formula, space group, system, theory, remark, result, experiment
(010)-oriented monoclinic Sn3Ni3Au surface, "Cm, monoclinic", 4.0 Å film, GGA-PBEsol, -, surface energy γ 1.2 J/m^2, -
tetragonal AlGaSb2, "I-42d, tetragonal", O_{Sb} center, r²SCAN+rVV10 with HSE06 band edges, further charges may be stable, luminescence band width at 300 K for capture of an electron by the defect with charge +1 0.33 eV, -
tetragonal Fe4CrTi5, "P4/mmm, tetragonal", -, r²SCAN, -, heat of formation -0.2 eV/atom, -
La2Ni3Ge, P-6m2, -, LDA, -, lowest ω_opt(Γ) (< 0 if imaginary) 76.98 1/cm, -
(10-10)-oriented D019 GaTi3 surface, -, "top layer TiGa, then 2 Ti", r²SCAN, -, mean tensile surface stress (τ11 + τ22)/2 2.6 N/m, -
tetragonal Sn3AuPd4Sr2, "P-4m2, tetragonal", -, r²SCAN, -, Sr 4d contribution to N(EF) in states per eV per Sr atom 0.39; Pd 4d contribution to N(EF) in states per eV per Pd atom 0.26; Au 5d contribution to N(EF) in states per eV per Au atom 0.096; Sn 5s contribution to N(EF) in states per eV per Sn atom 0.048; Sn 5p contribution to N(EF) in states per eV per Sn atom 0.65, -
trigonal InYTeO6, "P312, trigonal", -, r²SCAN, -, shear modulus G 69.7 GPa; Young's modulus of elasticity 181 GPa; Poisson's ratio σ 0.30; crystal density 5.98 g/cm^3; bulk modulus B 142 GPa; elastic anisotropy index Aᵁ 0.38, -
tetragonal Zn2Cd3Mg3Se8, "P-4, tetragonal", "Sb_{Cd} center (site 2 of 2), 1 in 6", r²SCAN, -, energy of substitution 3.2 eV, -
BaCd2Sb2, P-3m1, temperature: 300, "Boltzmann equation in PET-MAD, on a structure that the potential relaxed and DFT didn't", -, "mean lattice thermal conductivity κL at 300 K (BTE, machine learning potential) 2.24 W m-1 K-1; κph at 300 K along the most thermally conductive direction, from the BTE using a machine learning potential (MLP) 2.55 W m-1 K-1; LTC in the most thermally resistive direction at 300 K from the phonon Boltzmann equation with MLIP force constants 1.61 W m-1 K-1; lattice thermal conductivity anisotropy ratio κ_max/κ_min at 300 K (BTE, machine-learned potential) 1.59; orientation-averaged phonon thermal conductivity at 300 K excluding phonon-isotope scattering (BTE with MLIP force constants) 2.25 W m-1 K-1; average phonon broadening relative to mode frequency at 300 K from the BTE with a machine-learning force field 2.89 %", -
monoclinic AcNBr, "C2/m, monoclinic", -, r²SCAN+rVV10, -, Br-site Vzz 2.71 ×10²¹ V/m²; EFG asymmetry parameter η at the Br site 0.79; magnitude of the Br quadrupole coupling constant 20.3 MHz; Br NQR frequency ν_NQR (highest line) 11.1 MHz, -
monoclinic NbCuO3, "P21/c, monoclinic", at 300 K, r²SCAN, -, intragranular κ_lat along the a axis (grain size 100 nm) 3.2 W m-1 K-1; b-axis κph within one 100 nm crystallite 3.0 W m-1 K-1; κL along c in a single 100 nm grain 2.4 W m-1 K-1, -
tetragonal Zn5TeSe4, "I-4m2, tetragonal", -, r²SCAN, -, "ωLO,max 239 1/cm", -
trigonal PdCoIr2Si2, "P3m1, trigonal", -1% biaxial strain in the (0001) plane, r²SCAN, -, unit-cell edge length a 3.998 angstrom; lattice parameter c 11.34 angstrom; crystal density 12.82 g/cm^3; nearest-neighbor distance averaged over all atoms 2.424 angstrom; shortest Co–X distance (X in the first shell) 2.327 angstrom; distance from Co to its farthest first-shell neighbor 2.889 angstrom, -
Hf5ZrC4, C2/m, -, r²SCAN, -, single-crystal elastic constant C11 358 GPa; single-crystal elastic constant C12 92.0 GPa; single-crystal elastic constant C13 98.7 GPa; single-crystal elastic constant C22 384 GPa; single-crystal elastic constant C23 89.7 GPa; single-crystal elastic constant C33 305 GPa, -
monoclinic Sn4GaBa2, "P21/m, monoclinic", -, r²SCAN, -, Ga-site Vzz -7.11 ×10²¹ V/m²; EFG asymmetry parameter η at the Ga site 0.81; magnitude of the Ga quadrupole coupling constant 29.4 MHz; Ga NQR frequency ν_NQR (highest line) 16.2 MHz, -
LiBa2CuAs2, P-6m2, -, r²SCAN+rVV10, -, Li-site Vzz 0.39 ×10²¹ V/m²; EFG asymmetry parameter η at the Li site 0.00; magnitude of the Li quadrupole coupling constant 0.375 MHz; Li NQR frequency ν_NQR (highest line) 0.188 MHz; Ba-site Vzz -5.57 ×10²¹ V/m²; EFG asymmetry parameter η at the Ba site 0.00, -
monoclinic Zn2Ni4Y2La, "C2/m, monoclinic", -, r²SCAN, -, heat of formation -0.4 eV/atom, -
monoclinic BaZn2As2O8, "P21/c, monoclinic", "Va_{As} center, site 4e at 0.06 0.09 0.74", r²SCAN with HSE06 band edges, -, no. of unpaired e⁻ (charge -3) 0.00, -
tetragonal CrSr2F6, "P42/mnm, tetragonal", -, r²SCAN+U, -, effective mass of electrons 1.30 m_0, -
alpha-BaZn2As2, Pnma, on the r2SCAN structure, QSGW with the vertex, -, calculated VBM–CBM gap 1.1 eV, "BaZn2As2 (tetragonal ThCr2Si2-type (beta), I4/mmm): band gap = 0.23 eV (ceramic, four-probe dc conductivity)"
tetragonal SnLaOSe2, "P4/nmm, tetragonal", -, r²SCAN+rVV10, -, ε2^inter(0.5 eV) 0.21; ε2^inter(0.75 eV) 0.84; ε2^inter(1 eV) 1.8; ε2^inter(1.25 eV) 4.2; ε2^inter(1.5 eV) 6.4; ε2^inter(2 eV) 3.2, -
hexagonal OsRb2O3, "P63/m, hexagonal", -, HSE, -, calculated minimum direct band gap 3.23 eV, -
tetragonal Sc4CON2, "I4/mmm, tetragonal", -, r²SCAN, -, C-site Vzz -0.60 ×10²¹ V/m²; EFG asymmetry parameter η at the C site 0.00; O-site Vzz 0.40 ×10²¹ V/m²; EFG asymmetry parameter η at the O site 0.00; magnitude of the O quadrupole coupling constant 0.246 MHz; O NQR frequency ν_NQR (highest line) 0.074 MHz, -
Rb2LiInBr6, Fm-3m, -, r²SCAN+rVV10, -, electron effective mass mn* (density of states) 0.38 m_0; electron effective density of states (Nc) at 300 K 5.8e+18 cm^-3; energy separation between the two lowest conduction bands 2.93 eV; hole effective mass 1.5 m_0; effective hole mass for density of states calculations 6.0 m_0; effective valence band density of states (300 K) 3.7e+20 cm^-3, -
rhombohedral Cd4MgCeSr3LiAs7, "R3m, rhombohedral", -, r²SCAN, the magnetic order is undecided, largest local moment 0.30 μ_B; saturation magnetization 0.00 T; energy by which FM order is favored over the best competing order -1.8 meV per magnetic atom, -
tetragonal NiWTi2, "P4/mmm, tetragonal", -, r²SCAN, -, lowest ω_opt(Γ) (< 0 if imaginary) 149.2 1/cm, -
Si2TeS3, Cm, -, r²SCAN+D3(BJ), doubtful: the cell and its end members may not have kept one structure, energy relative to the composition-weighted average of SiS2 and SiTe2 in their Ibam forms 26.57 meV per atom, -
film of IrSi (010) on CaCd2P2 (10-11), -, -, r²SCAN+rVV10 with HSE06 band edges, this method failed a lab check: a barrier's change between two metals on one substrate, n-type barrier height 0.648 eV; p-type barrier height 0.970 eV, -
"SrHfO3/La0.5Y0.5Sc0.5In0.5O3 heterojunction, (001) orientation, at the in-plane lattice constant of PrScO3", -, -, a dielectric-dependent hybrid+SOC, this method failed a lab check: barrier for electrons, electron barrier from SrHfO3 into La0.5Y0.5Sc0.5In0.5O3 0.540 eV, -
bixbyite diindium trioxide, "Ia-3, cubic", Si_{In}–Va_{In}, r²SCAN, the host may rearrange around Si_In–v_In(+2); the host may rearrange around Si_In–v_In(+1), double donor level (+2/+1) above Ev 0.04 eV, -
monoclinic AcLiTeO5, "C2/c, monoclinic", -, r²SCAN+SOC, -, hole-band spin splitting 0.00 meV; VB spin-splitting coefficient α 0.00 eV Å; conduction-band spin splitting 0.00 meV; coefficient α of the linear-in-k spin splitting in the conduction band 0.00 eV Å, -
orthorhombic Sn2CaSrO6, "Pmn21, orthorhombic", free carriers (electrons), HSE06+SOC, -, S at carrier concentration 1e+18 cm⁻³ and T = 600 K -455 μV/K; S at carrier concentration 1e+19 cm⁻³ and T = 600 K -261 μV/K; S at carrier concentration 1e+20 cm⁻³ and T = 600 K -98 μV/K, -